CaCo2CP in Cmcm / DFT (r2SCAN) / volume per atom: 12.5 Å³/atom
ZnRuFeV in F-43m, No. 216 / DFT (r2SCAN) / volume per atom: 12.8 Å³/atom
GaIr3Ni3Fe5 in C2, No. 5 / DFT (r2SCAN) (remark: doubtful) / volume per atom: 12.7 Å³/atom
BaBS3 in P1, No. 1 / SevenNet-0 (machine-learned potential) / volume per atom: 26.4 Å³/atom
Am2Cu3Ca4O8Cl4 in I4/mmm, No. 139 / r2SCAN+U+rVV10 / volume per atom: 14.8 Å³/atom
DyK2SbTe4 in P2/m, No. 10 / r2SCAN+rVV10 / volume per atom: 35.0 Å³/atom
dichromium boride in I4/mcm, No. 140, ε_biax = +2% in the (001) plane / hybrid DFT (HSE06) / volume per atom: 9.3 Å³/atom [observed: unstrained Cr2B (I4/mcm): volume 9.67 Å³/atom (diffraction)]
SnSbSe4 in P2/m, No. 10 / r2SCAN+rVV10 / volume per atom: 26.6 Å³/atom
DyPrNa2O4 in I-4m2, No. 119 / DFT (r2SCAN) / volume per atom: 14.7 Å³/atom
RaLaMgRuO6 in I-4 / DFT (r2SCAN) / volume per atom: 13.0 Å³/atom
Ti0.476Hf1.524Cu in I4/mmm, random alloy / DFT (r2SCAN) / volume per atom: 17.8 Å³/atom
Bi2SrO6 in P-31m, No. 162, +1% [11-20] uniaxial strain / DFT (r2SCAN) / volume per atom: 16.1 Å³/atom [observed: unstrained Bi2SrO6 (P-31m): volume 15.77 Å³/atom (diffraction)]
MoTiV2S8 in Pmm2, No. 25 / vdW-DF2 / volume per atom: 20.0 Å³/atom
Rh3Zn2Sb in P-3m1, +2% uniaxial strain along [11-20] / DFT-PBEsol / volume per atom: 14.4 Å³/atom
BiInO3 in Pnma / DFT (LDA) / volume per atom: 13.5 Å³/atom [observed: volume 13.99 Å³/atom (diffraction)]
Mn6WSc2 in I41/amd, No. 141 / DFT-PBEsol / volume per atom: 12.9 Å³/atom
AlPd2La2 in Immm, No. 71 / DFT (r2SCAN) / volume per atom: 23.3 Å³/atom
Ti2NbCu6 in P6/mmm, at 4.5 GPa / SevenNet-0 (machine-learned potential) / volume per atom: 13.3 Å³/atom
Cu5Ni6Ir in Immm, No. 71 / DFT-PBEsol / volume per atom: 11.1 Å³/atom
C3Sb5As in P-1, No. 2 / r2SCAN+rVV10 / volume per atom: 23.7 Å³/atom
Ga3InZn4Zr8 in Immm, No. 71 / DFT-PBEsol / volume per atom: 18.3 Å³/atom
ZnIr5NiLi3 in P1, No. 1 / DFT (r2SCAN) / volume per atom: 13.2 Å³/atom
Ti2Co3Ag2 in R3m / EAM (force field) / volume per atom: 14.8 Å³/atom
BaNi2S3 in P41212 / DFT (r2SCAN) / volume per atom: 21.0 Å³/atom
HfTi5Pd6 in Cmmm / DFT (r2SCAN) / volume per atom: 15.8 Å³/atom
Fe2SrPAs in I4mm, No. 107 / DFT (r2SCAN) / volume per atom: 17.1 Å³/atom
Ga2In2Y in I4/mmm, No. 139 / DFT-PBEsol / volume per atom: 23.2 Å³/atom
IrLiRb2I6 in P-3m1, No. 164 / PET-OMAD-S (machine-learned potential) / volume per atom: 38.2 Å³/atom
Tl4WF7 in C2/m / r2SCAN+U / volume per atom: 20.7 Å³/atom
LaNi2Ga2 in I4/mmm / hybrid DFT (HSE06) / volume per atom: 17.7 Å³/atom
Nb40Rb2Sb11Se4I2 in Imm2, No. 44 / r2SCAN+rVV10 / volume per atom: 21.0 Å³/atom
TiCsAt3 in P63/mmc, No. 194 / r2SCAN+rVV10 / volume per atom: 42.0 Å³/atom